Calculated properties

We ran r²SCAN on a (011)-oriented Ag3Mn(NO3)F6 surface (P1, No. 1) and found that its surface energy γ is 0.25 J m-2.
We ran r²SCAN+rVV10 with HSE06 band edges on trigonal magnesium bromide (0001) grown on cubic strontium titanate (100) and found that its VBM of MgBr2 relative to SrTiO3 is -0.895 eV and its CBM of MgBr2 relative to SrTiO3 is 1.23 eV.
When tetragonal V8N (100)/marcasite-type copper diselenide (101) is calculated with r²SCAN+rVV10, the work of separation W_sep is 4.56 J m-2, the shortest nearest-neighbor distance across the interface is 2.36 Å and the contact potential V_c is -0.403 eV.
We ran r²SCAN + SOC on the Mn-Ir compound Mn3Ir (P4/mmm, No. 123) and found that its spin part of the magnetisation is 0.92 T.
When MnPt (P4/mmm) is calculated with r²SCAN, the shear modulus is 95 GPa and the modulus of elasticity is 242 GPa.
As measured, SmBi2O4I (P4/mmm) has a volume of 18.60 Å³/atom (diffraction). We ran r²SCAN on SmBi2O4I (P4/mmm, No. 123) and found that its cell volume per atom is 19.0 Å³ per atom.
We ran r²SCAN+rVV10 on CeBr2F (R3m, No. 160) and found that its Bader partial charge averaged over Ce sites is 2.13 e, its Bader partial charge averaged over Br sites is -0.66 e and its Bader partial charge averaged over F sites is -0.81 e.
When Mg2AlNbO6 (Fm-3m) is calculated with PBEsol (remark: doubtful), the hole conductivity effective mass (directional harmonic mean) is 1.406 m₀.